First-principles data

ZrCo$_{2}$Al$_{5}$ (I4/mmm) | r²SCAN | incompressibility 132 GPa
Cu$_{2}$HgSnS$_{4}$ (I$\bar{4}$2m), Al on the Sn site | r2SCAN with HSE06 band edges | acceptor level (0/-) above E$_{v}$ 0.03 eV | acceptor level (0/-) below E$_{c}$ 0.66 eV
CaZn2CoTe4 (Pnma) | r²SCAN | largest atomic magnetic moment 2.32 Bohr magnetons | magnetization 0.00 T | ferromagnetic stabilization energy relative to the lowest competing magnetic order -14 meV per magnetic atom
Sc$_{2}$ZrZnC (P4/mmm) | r²SCAN | cell length a 4.455 Å | lattice parameter c 4.552 Å | crystal density 4.751 g/cm^3 | mean NN distance 2.422 Å | average distance between Zn and its 12 nearest neighbours 3.173 Å
CuTh$_{2}$(PO$_{4}$)$_{3}$ (C2/c) | r²SCAN | energy separation between the two highest valence bands 0.26 eV
MnAl2O4 spinel (Fd-3m), (210) surface | r2SCAN+U (remark: may be polar) | surface energy γ 2.00 J/m^2
Ba8ZnB6N12 (Fd-3m) | an estimate of Ce³⁺'s light (PBEsol ΔSCF and a learned potential's force constants, scaled to measurement) (remark: in a strongly distorted host) | estimated photon energy of 5d → 4f emission from trivalent cerium 2.09 eV
Y$_{3}$GaC (Pm$\bar{3}$m), n-type carriers | HSE06 with spin–orbit coupling | thermoelectric power at 900 K and a carrier density of 1e+18 cm⁻³ -15 uV/K | thermoelectric power at 900 K and a carrier density of 1e+19 cm⁻³ -17 uV/K | thermoelectric power at 900 K and a carrier density of 1e+20 cm⁻³ -39 uV/K | thermoelectric power at 900 K and a carrier density of 1e+21 cm⁻³ -81 uV/K
Li$_{2}$VO$_{2}$F$_{2}$ (Cm) | r2SCAN+U | 300 K effective density of valence-band states N$_{V}$ 3.5e+20 per cm³ | valence-band separation E$_{v1}$ − E$_{v2}$ within the VBM spin channel 0.23 eV | absolute VBM↑–VBM↓ separation 2.26 eV
C$_{16}$H$_{9}$CrMnO$_{7}$ (P$\bar{1}$) | r2SCAN+rVV10 | V$_{zz}$ at the Cr nucleus 3.51 ×10²¹ V/m² | chromium electric field gradient (EFG) asymmetry parameter 0.05 | magnitude of C$_{Q}$(Cr) 12.7 MHz | highest NQR transition frequency for Cr 6.37 MHz | V$_{zz}$ at the Mn nucleus 3.48 ×10²¹ V/m² | manganese electric field gradient (EFG) asymmetry parameter 0.15
IrAsO$_{4}$ (I4$_{1}$md) | r²SCAN | magnetic moment per atom 0.00 μB/atom
amorphous Ge17Se64Te19 | r2SCAN+rVV10 (remark: a learned potential made the glass) | mass per unit volume 4.540 g/cm^3 | E-modulus 14.856 GPa | average CN 2.377 | mean bond length 2.449 Å | formation energy -0.060 eV atom⁻¹